Calculated properties

With LAK, we obtain for tetragonal ZrO2 (-2.4% biaxial strain in (001), no Poisson relaxation) a calculated direct gap Eg,dir of 4.938 eV. As measured, ZrO2 (tetragonal, P42/nmc) has a smallest direct gap of 5.87 eV (film, nanostructure, 5 nm layers in Al2O3 nanolaminate, Al2O3 absorption subtracted, optical transmission and reflection).
With GLLB-SC, we obtain for PbTiO3 [I4/mcm] (under 8 GPa) a calculated direct gap Eg,dir of 2.914 eV.
With HSE06, we obtain for Zn2As2O7 [C2/m] (using the Zn2V2O7 cell parameters) a calculated direct gap Eg,dir of 3.785 eV.
Calculations on InGa3P4 [Amm2] (using the InGa3As4 cell parameters) with PBEsol yield a calculated direct gap Eg,dir of 0.350 eV.
With HSE06, we obtain for 3C-SiC (uniaxial [110] strain of +1%) a calculated direct gap Eg,dir of 5.659 eV. In the lab, unstrained SiC (3C, F-43m) shows a smallest direct gap of 6.0 eV (298 K).
Calculations on AlSb [F-43m] (+1.5% uniaxial strain along [110]) with HSEsol yield a calculated direct gap Eg,dir of 2.209 eV. Experimentally, unstrained AlSb (zincblende, F-43m) has a smallest direct gap of 2.3 eV (295 K, critical point E0, electroreflectance).
Calculations on CdZnTe2 [R3m] with HSE06@PBE yield a calculated direct gap Eg,dir of 1.531 eV.
With PBEsol, we obtain for rock-salt CaS (biaxially strained by +0.75% in the (001) plane) a calculated direct gap Eg,dir of 3.010 eV. In the lab, unstrained CaS (Fm-3m) shows a smallest direct gap of 5.3 eV.
Calculations on CdZnS2 [P-4m2] with SCAN yield a calculated direct gap Eg,dir of 1.879 eV.
Calculations on marcasite-type FeSe2 [Pnnm] (+2% uniaxial strain along [001]) with GW (G0W0@PBE) yield a calculated direct gap Eg,dir of 0.772 eV.
With PBEsol, we obtain for AlH3 [R-3c] a calculated direct gap Eg,dir of 2.433 eV. In experiments on it, the optical gap is 3.72 eV (powder, UV-vis diffuse reflectance absorption edge).
Calculations on α-CaF2 (uniaxial [001] strain of +1.5%) with GW (G0W0@PBE) yield a calculated direct gap Eg,dir of 10.90 eV. When unstrained CaF2 (fluorite, Fm-3m) is measured, the smallest direct gap is 11.7 eV (single crystal, Γ15-Γ1 interband transition, above exciton peak, reflection spectra).
With PBEsol, we obtain for Li3As [Fm-3m] (using the Li3Sb cell parameters) a calculated direct gap Eg,dir of 1.302 eV.
Calculations on SrHgO2 [R-3m] (+0.75% biaxial strain in the (0001) plane) with LDA yield a calculated direct gap Eg,dir of 2.987 eV.
Calculations on CsSnIBr2 [P4/mmm] with B3LYP yield a calculated direct gap Eg,dir of 1.507 eV. In experiments on CsSnIBr2 (alloy, Pm-3m), the band gap is 1.62 eV (diffuse reflectance).
Calculations on LiGaS2 [I-42d] with PBE0 yield a calculated direct gap Eg,dir of 5.003 eV. In the lab, LiGaS2 (orthorhombic Pna21) shows a band gap of 4.15 eV (single crystal, optical absorption).